Simulation summary

crystal & symmetry & case & method & remark & calculated E_g^dir [eV] & experiment \\
\hline
YIn4N5 & I-4m2 & - & vdW-DF & doubtful: the gap is so narrow that the bands may be crossed or inverted & 0.191 & - \\
wurtzite ZnTe & - & - & B3PW91 & - & 2.479 & ZnTe (P63mc): band gap = 2.3 eV (nanostructure, micro-photoluminescence of single nanowires at room temperature) \\
ordered Si0.5Ge0.25Sn0.25 & Fmm2 & pressure: 1 GPa & HSE06 & - & 0.737 & - \\
In5GaP6 & P3m1 & (0001) biaxial strain, ε = +1% & HSE06@PBE & - & 1.071 & - \\
Li2SiS3 & Cmc2_1 & pressure: 2 GPa & evGW0@PBEsol & - & 5.157 & - \\
ordered Fr2KI0.5Cl2.5 & P-3m1 & - & HSEsol & - & 4.283 & - \\